| compound | space group | system | theory | remark | atomic volume [Å³ per atom] | measured |
|---|---|---|---|---|---|---|
| Ta | Im-3m | - | r²SCAN | - | 18.1 | volume = 18.01 Å³/atom (diffraction) |
| tetragonal SrKSb | No. 129 | - | optB86b-vdW | - | 42.6 | - |
| monoclinic Rb2GeOS2 | No. 12 | - | r²SCAN+rVV10 | - | 27.2 | - |
| monoclinic Ni4MgNa3O8 | No. 10 | - | r²SCAN | - | 9.6 | - |
| orthorhombic Cs2H17 | No. 25 | - | r²SCAN | - | 22.4 | - |
| CsCu2NbSe4 | Ama2 | - | r²SCAN+rVV10 | - | 27.1 | - |
| orthorhombic Na5As2H | No. 38 | - | r²SCAN | - | 24.0 | - |
| Li2MgSiS4 | I-42m | - | r²SCAN | - | 20.0 | - |
| tetragonal Hg2CaGe2 | No. 139 | - | r²SCAN | - | 23.7 | - |
| rhombohedral ordered In0.5Ga0.5N | No. 160 | under uniaxial strain of +1% in the [0001] direction | GFN1-xTB (tight binding) | - | 15.0 | - |
| zinc-blende AlSb | - | under uniaxial strain of -1.5% in the [110] direction | GGA-PBE | - | 30.0 | unstrained AlSb (F-43m): volume = 28.86 Å³/atom (diffraction) |
| trigonal Be2RbF5 | No. 150 | - | r²SCAN | - | 14.5 | Be2RbF5 (P1): volume = 14.31 Å³/atom (diffraction) |
| hcp Ca | No. 194 | input structure: Cmcm, No. 63 | r²SCAN | - | 43.4 | Ca (Fm-3m): volume = 43.63 Å³/atom (299 K, diffraction) |
| tetragonal ZnCd2Te3 | No. 119 | - | GGA-PBEsol | - | 32.0 | - |
| monoclinic SnKBr3 | No. 11 | - | r²SCAN+rVV10 | - | 33.2 | - |
| monoclinic Hg3SO4 | No. 13 | - | r²SCAN+rVV10 | - | 18.4 | - |
| orthorhombic LiRb2PO4 | No. 36 | - | r²SCAN | - | 15.6 | volume = 15.45 Å³/atom (296 K, diffraction) |
| orthorhombic BeGd2B2C2 | No. 65 | - | r²SCAN | - | 13.2 | - |
| eta-Fe3W3C | - | - | r²SCAN | - | 12.5 | - |
| rhombohedral Co2Y2Ca | No. 166 | - | r²SCAN | - | 26.9 | - |
| thortveitite (Sc2Si2O7) | No. 12 | - | PET-OMAD-S (machine-learned potential) | - | 11.5 | volume = 11.47 Å³/atom (diffraction) |
| ThCr2Si2-type Rh2BaAs2 | No. 139 | - | SevenNet-l3i5 (machine-learned potential) | - | 22.0 | - |
| tetragonal Be2GeSe4 | No. 82 | - | r²SCAN | - | 20.6 | - |
| cubic GaSb | - | biaxial ε∥ = -2.4%, (001) plane | GGA-PBE | - | 29.2 | - |
| orthorhombic CrCs2Te2 | No. 72 | - | r²SCAN | - | 44.3 | - |
| triclinic Pb2Ag2O3 | No. 2 | - | r²SCAN+rVV10 | - | 18.4 | - |
| B4AsN3 | P-43m | - | GGA-PBEsol | - | 7.7 | - |
| triclinic SrCsI3 | No. 1 | - | PET-OMat-S+D3(BJ) (machine-learned potential) | doubtful | 51.9 | - |
| antiperovskite PbSr3N | - | - | GGA-PBE | - | 29.5 | - |
| cristobalite-type BAsO4 | - | P = 3 GPa | GGA-PBE | - | 11.4 | BAsO4 (I-4) at ambient pressure: volume = 11.26 Å³/atom (diffraction) |
| La2AgNiO5 | P4/mbm | - | r²SCAN | - | 14.6 | - |
| CuAu-ordered Ga0.5Al0.5As | - | - | GFN1-xTB (tight binding) | - | 22.8 | - |